compound  symmetry  case  method  remark  result  measured
tetragonal AgRh4Mg5  No. 123  -  r²SCAN  -  ħω_p 5.45 eV; √⟨v_F²⟩ 6.77 ×10⁵ m/s; ρ0λ product 11.7 ×10⁻¹⁶ Ω m²; minimum plasma energy ħω_p 4.88 eV; ħω_p (max) 5.72 eV; best-axis ρλ 10.2 ×10⁻¹⁶ Ω m²  -
rhombohedral Rh2Ca3  No. 148  -  r²SCAN  -  ε1 at 633 nm -1.0; imaginary dielectric function ε2(633 nm) 13  -
YAlTe2  Pm  at 300 K  r2SCAN+rVV10  -  median mean free path of heat-carrying phonons 21 nm; median group velocity vg of the heat carriers 2.2 km s⁻¹; median τ of heat-carrying phonons 9.6 ps  -
rocksalt BiTb  -  -  r2SCAN+rVV10  -  ε1 at 633 nm 9.2; imaginary dielectric function ε2(633 nm) 13  -
4H-SiC  No. 186  oxygen-oxygen pair (O_i–O_i)  HSE  -  total magnetization for charge state q = 0 0 μ_B; total magnetization for charge state q = -2 0 μ_B  -
monoclinic Nb2Sn2O7  No. 12  -  HSE  -  computed band-gap energy 2.52 eV  Nb2Sn2O7 (Fd-3m): band gap = 2.3 eV (powder, diffuse reflectance absorption edge)
amorphous Ta0.43Si0.25Zr0.19Al0.13Ox  -  -  r2SCAN with HSE06's shift  a learned potential made the glass  computed optical gap E_opt from Tauc extrapolation 4.939 eV; refractive index at a wavelength of 633 nm 1.898  -
Ba4CrCuF12  C2/m  -  r²SCAN  -  largest single-site spin moment (m_max) 2.864 μ_B  -
orthorhombic AlBaH5  No. 33  -  r²SCAN  -  wavenumber of the most intense infrared band 693 cm-1; integrated intensity of the strongest infrared absorption band 3884 km/mol; total IR intensity 14947 km/mol; frequency of the highest polar LO mode 1750 cm-1  -
orthorhombic Si2N2O  No. 36  vacancy-fluorine pair (VN–FO)  PBE0  F_O–v_N(0) can rearrange into a lower defect; F_O–v_N can rearrange into a lower defect  trap level Et − Ev (0/2+) 2.54 eV; acceptor ionization energy (1-/0) 5.03 eV  -
monoclinic Cs5Sb2Br12  No. 12  -  r2SCAN+rVV10  -  average QTAIM atomic volume of Cs 38.4 Å³; average QTAIM atomic volume of Sb 19.0 Å³; average QTAIM atomic volume of Br 39.5 Å³  -
orthorhombic SeO2  No. 40  -  r2SCAN+rVV10  -  hole self-trapping energy 0.48 eV; self-trapped hole level depth 1.53 eV  -
trigonal Sc2S3  No. 164  two-dimensional crystal, 2 layers thick  rev-vdW-DF2  -  computed band-gap energy 1.71 eV  Sc2S3 (Fddd): optical gap = 2.53 eV (at an unstated temperature, by diffuse reflectance, on a powder)
rhombohedral AlIn4N4As  No. 160  -  MACE-MPA-0 (machine-learned potential)  without LO-TO splitting  highest-frequency Γ mode without LO–TO splitting 695 cm-1  -
BAlAs2  Pmm2  -  HSE  -  lowest zone-center optical phonon frequency (negative if imaginary) 75.35 cm-1  -
tetragonal NbCs2I4F2  No. 139  -  r2SCAN+rVV10  -  principal EFG component Vzz at the Cs site -1.58 ×10²¹ V/m²; EFG asymmetry parameter η at the Cs site 0.00; magnitude of the Cs quadrupole coupling constant 0.131 MHz; frequency of the uppermost Cs NQR line 0.028 MHz; principal EFG component Vzz at the Nb site -12.3 ×10²¹ V/m²; EFG asymmetry parameter η at the Nb site 0.00  -
Cu4Si  P213  (201) surface  r²SCAN  -  WF 4.62 eV  -
InGa5BAs7  R3m  +3% uniaxial strain along [0001]  GGA-PBEsol  -  atomic volume 22.5 Å3/atom  -
monoclinic GaGdGe2O7  No. 14  -  r²SCAN  -  elastic tensor component C46 -3.4 GPa  -
Re6Se7I4  R3c  -  r2SCAN+rVV10  -  formation energy relative to the convex hull 0.0 meV per atom; cohesion energy 4.70 eV atom⁻¹; density 7.42 g/cm^3; E_form (SOC) -0.390 eV atom⁻¹  -
monoclinic AlCoLa  No. 12  -  GGA-PBEsol  -  bulk modulus B0 73 GPa  -
monoclinic Cu3O2F2  No. 14  -  r2SCAN+U  -  formation energy relative to the convex hull 33 meV per atom; density 5.41 g/cm^3  -
cubic Ir7Ru  No. 225  neutral ruthenium-site vacancy (VRu), simulation box of 32 atoms  r²SCAN  -  DOS near EF (about ±0.4 eV) 0.883 states/eV per atom  -
monoclinic LaSeO3F  No. 14  -  r2SCAN + SOC  -  r²SCAN energy gap with spin-orbit interaction 4.32 eV  -
CsNa2P  Fm-3m  -  r²SCAN  -  reciprocal of the direction-averaged inverse hole effective mass 0.374 m_e; single-crystal elastic constant C11 49.60 GPa; single-crystal elastic constant C12 10.91 GPa; single-crystal elastic constant C44 -1.46 GPa  -
tetragonal NiTiZr2  No. 123  -  GGA-PBEsol  -  single-crystal elastic constant C13 109.0 GPa; single-crystal elastic constant C33 140.9 GPa; single-crystal elastic constant C44 60.24 GPa; νH 0.344; polycrystalline longitudinal elastic wave velocity vl 5.167 km s⁻¹; polycrystalline shear wave velocity 2.517 km s⁻¹  -
two-layer pseudowollastonite (CaSiO3)  C2/c  self-trapped hole  r²SCAN  -  energy gain upon self-trapping 1.05 eV; level energy relative to the VBM (E − E_VBM) 2.72 eV; lattice distortion energy 1.67 eV; activation energy for hopping 0.43 eV  -
MoNi2Pd5  Pbam  -  r²SCAN  -  average QTAIM atomic volume of Mo 13.0 Å³; average QTAIM atomic volume of Ni 11.3 Å³; average QTAIM atomic volume of Pd 15.1 Å³  -
CsCl-type UAs  -  -  r²SCAN  -  absorption cross section per unit volume of a small sphere in water from 400 to 700 nm 13 μm²/μm³; absorption cross section per unit volume of a small sphere in water from 700 to 1350 nm 3.9 μm²/μm³  -
rhombohedral MgCaTe2  No. 166  -  r2SCAN+rVV10 and r2SCAN  -  wavenumber of the most intense infrared band 162 cm-1; integrated intensity of the strongest infrared absorption band 998 km/mol; total IR intensity 1497 km/mol; frequency of the highest polar LO mode 258 cm-1  -
Rb2HfBrI5  I4mm  -  r2SCAN+SOC  -  heat of formation -1.62 eV atom⁻¹  -
CsKS  Pnma  -  SevenNet-l3i5 (machine-learned potential)  -  atomic volume 36.2 Å3/atom  -